First-principles data

## CaO4Sr3 [Cmmm], Sr monovacancy (V(Sr)), 2a site at (0, 0, 0)
DFT-HSE06 results
remark: further charges may be stable
(-1/-2) thermodynamic transition level above the valence band edge: 0.68 eV
(-1/-2) thermodynamic transition level below the conduction band edge: 4.13 eV

## Cu2Te3Zr [C2/m]
HSE06 + spin-orbit coupling results
intrinsic σ/τ at 300 K: 0.049 ×10¹⁸ per Ω m s
intrinsic σ/τ at 600 K: 0.75 ×10¹⁸ per Ω m s
intrinsic σ/τ at 900 K: 2.3 ×10¹⁸ per Ω m s

## Al2SeSBrCl [Pm], 2 + 2 superlattice
rev-vdW-DF2 results
remark: doubtful: two programs disagree under rev-vdW-DF2
orientationally averaged effective hole mass (harmonic average): 1.127 mₑ

## RbLi2SnF8 [P-1]
DFT-HSE06 results
largest sphere-integrated F moment magnitude: 0.48 μ_B

## Cd11Eu [I4_1/amd]
DFT-r2SCAN results
magnetization: 0.30 T
spin polarization at the Fermi level: 8 %

## C2GaHf4S [P-6m2]
DFT-r2SCAN results
Im ε_inter at ħω = 3 eV: 11
Im ε_inter at ħω = 5 eV: 8.0

## AgBiF2O [Cmcm], at T = 300 K
DFT-r2SCAN results
κ_lat (a axis): 2.4 W m⁻¹ K⁻¹
κph ∥ b: 1.2 W m⁻¹ K⁻¹
lattice part of the thermal conductivity along c: 2.2 W m⁻¹ K⁻¹

## AcBa3Ir2O9 [P6_3/mmc], Ir-193 Mossbauer data
DFT-r2SCAN results
Ir Mössbauer isomer shift with respect to iridium metal: -0.30 mm/s

## Ga4InMgSe8 [F-43m]
DFT-HSE06 results
mean atomic volume: 23 Å^3/atom

## Al2Fr3H9 [P6_3/mmc]
DFT-r2SCAN results
mean atomic volume: 19 Å^3/atom

## Br8Na6Sr [Fm-3m]
r2SCAN+rVV10 results
mean atomic volume: 28 Å^3/atom

## InSbTe3 [R3m]
r2SCAN+rVV10 results
pressure derivative of the band gap: -121 meV/GPa
theoretical band gap volume deformation potential: 3.34 eV
theoretical slope of the minimum direct gap vs. ln(V/V0): 2.54 eV
B: 27.6 GPa

## At3NSr3 [C2/m]
r2SCAN+rVV10 results
theoretical Eg (direct): 1.59 eV
theoretical E_gap with SO coupling: 1.54 eV
theoretical lowest direct bandgap including spin-orbit interaction: 1.54 eV

## BiO8P2Y [I-4m2]
DFT-r2SCAN results
energy above the ground-state hull: 22 meV per atom
atomization energy per atom: 5.66 eV per atom
ρ_calc: 5.39 g cm⁻³
E_form (SOC): -2.623 eV per atom

## B2CrF8 [C2/m]
r2SCAN + spin-orbit coupling results
MAE/V: 0.28 MJ/m³
magnetic anisotropy energy (MAE): 0.22 meV per magnetic atom

## LaMgZr2 [P4mm]
DFT-r2SCAN results
unscreened Drude plasma frequency ħω_p: 3.21 eV
minimum unscreened ħω_p over polarizations: 2.50 eV
lowest plasmon energy ħω_pl: 11.78 eV
−ε1/ε2 at 633 nm: 0.42
fraction of incident sunlight absorbed by an opaque specimen: 34 %
visible light transmittance of a 10 nm film: 21 %

## MgAuP [P3m1]
DFT-r2SCAN results
Im ε_inter at ħω = 3 eV: 12
Im ε_inter at ħω = 5 eV: 11

## Ni3Pd [Pmm2]
DFT-r2SCAN results
magnetization M: 0.7 μB/atom
lab value: Ni0.75Pd0.25 (alloy, Fm-3m): saturation moment per atom 0.59 μB

## Sc2BiSb [R-3m], (10-14) surface, slab: large
learned potential, on a structure that it relaxed and DFT didn't results
machine-learning force field (MLFF) adsorption energy ΔE_ads of O at a geometry relaxed only with the MLFF: -0.51 eV

## Mg4GeN4 [P-1]
DFT-r2SCAN results
mean atomic volume: 12 Å^3/atom

## Al4InN5 [I-4]
PET-OMAD-S (machine-learned potential) results
elastic stiffness c44: 139.2 GPa
ν_VRH: 0.278
estimated Vickers hardness (empirical correlation): 14.29 GPa
polycrystalline longitudinal sound velocity: 8.479 km/s
transverse elastic wave velocity in the polycrystal: 4.698 km/s
θD^el: 693.6 K

## AlSiTe3 [P-31m], electron carriers
HSE06 + spin-orbit coupling results
maximum PF/τ at 300 K: 13 ×10¹⁰ W/(m K² s)
maximum PF/τ at 600 K: 40 ×10¹⁰ W/(m K² s)
maximum PF/τ at 900 K: 65 ×10¹⁰ W/(m K² s)

## Ag(111) on a CaCO3(10−14) substrate
r2SCAN+rVV10 results
remark: this method failed a lab check: a work of adhesion's change between two substrates
work of separation W_sep: 0.500 J m⁻²
work of adhesion (limited to the metal's work of cohesion): 0.500 J m⁻²
equilibrium wetting angle θeq: 127 °

## monoclinic calcium gallate, at T = 300 K
DFT-r2SCAN results
median heat-carrier MFP: 26 nm
v_median of heat-carrying phonons: 2.7 km/s
median lifetime of heat-carrying phonons: 7.3 ps